Calculated properties

Task: estimate the rVV10 result for BrC$_{3}$Cl$_{3}$N$_{2}$S$_{3}$ (P2$_{1}$/m).
Answer: enthalpy of formation 0.1 eV per atom

Task: estimate the rVV10 result for In$_{2}$SSe$_{2}$ (C2/m) (remark: without LO-TO splitting).
Answer: ω$_{max}$(Γ) 287 cm⁻¹

Q: What does HSE06 hybrid DFT give for BaCu$_{2}$Ge$_{3}$O$_{9}$·H$_{2}$O (Cmcm)?
A: The magnitude of the largest Cu magnetic moment within atomic spheres is 0.75 Bohr magnetons and the magnitude of the largest O magnetic moment within atomic spheres is 0.13 Bohr magnetons.

Q: What does r2SCAN meta-GGA give for GeInIrO$_{6}$ (P$\bar{3}$1c)?
A: The T$_{N}$ is 356 K, the MFA critical temperature T$_{c}$ is 505 K, the Θ$_{CW}$ is 392 K, the magnon bandwidth is 188 meV, the max. magnon speed is 22 km s⁻¹ and the lowest magnon propagation speed is 10 km s⁻¹.

Task: estimate the r2SCAN meta-GGA result for GaNb$_{6}$V (Pm$\bar{3}$).
Answer: n(Nb 4d) per atom summed over filled states 4.3, mean energy of the filled niobium 4d states measured from the Fermi level -1.78 eV, n(V 3d) per atom summed over filled states 3.7, mean energy of the filled vanadium 3d states measured from the Fermi level -1.26 eV, n(Ga 4s) per atom summed over filled states 1.0 and mean energy of the filled gallium 4s states measured from the Fermi level -6.99 eV

Q: What does PET-OMATPES (a learned potential that was trained on r2SCAN), at its own relaxed structure and not DFT's give for Al$_{4}$CaO$_{7}$ (C2/c)?
A: The volume per atom is 12 Å3/atom.
Measurements on it find a volume of 12.32 Å³/atom (diffraction).

Task: estimate the r2SCAN meta-GGA result for Ba$_{2}$MnPt$_{3}$Sn$_{4}$ (P$\bar{4}$m2).
Answer: Mn quadrupolar coupling magnitude 5.32 MHz and highest nuclear quadrupole resonance frequency of manganese 1.59 MHz

Q: What does r2SCAN+U+rVV10 give for Cl$_{4}$FeMn (C2/m)?
A: The bulk modulus is 25 GPa.

Task: estimate the r2SCAN meta-GGA result for F$_{6}$SrTh (Fm$\bar{3}$m).
Answer: enthalpy of formation -4.3 eV per atom

Task: estimate the r2SCAN meta-GGA result for LaPtZn2Ga (Imm2).
Answer: DOS at the Fermi level 0.64 per eV per atom

Q: What does r2SCAN+rVV10 give for NaTlTcCl6 (P-31c)?
A: The largest sphere-integrated spin magnetisation is 2.06 Bohr magnetons.

Task: estimate the r2SCAN+rVV10 with HSE06 band edges result for a cubic CdS(110)/cubic Ge(110) heterostructure (remark: this method missed its lab check).
Answer: electron barrier from Ge into CdS -0.46 eV
In experiments on the interface of Ge with CdS, the conduction band offset is 0 eV (in size, amorphous Ge on cleaved CdS, photoemission).

Q: What does HSE06+D3 give for F$_{4}$Sn (I$\bar{4}$3m) (at 6 GPa)?
A: The lowest optical phonon frequency at Γ (imaginary shown as negative) is -134.7 cm⁻¹.

Q: What does r2SCAN+rVV10 give for AsTe (C2)?
A: The electric field gradient V$_{zz}$ at As is -14.7 ×10²¹ V/m², the As-site field-gradient asymmetry parameter is 0.45, the As quadrupolar coupling magnitude is 111 MHz, the highest nuclear quadrupole resonance frequency of arsenic is 57.1 MHz, the electric field gradient V$_{zz}$ at Te is -67.8 ×10²¹ V/m² and the Te-site field-gradient asymmetry parameter is 0.26.

Q: What does r2SCAN+rVV10 give for In$_{5}$MgTe$_{8}$ (C2)?
A: The enthalpy of formation is -0.5 eV per atom.

Q: What does TASK give for O$_{5}$RuW (C2/c) (at the lattice parameters of TaWO$_{5}$)?
A: The electronic density of states near the Fermi level (within about 0.4 eV) is 0.496 states/eV per atom.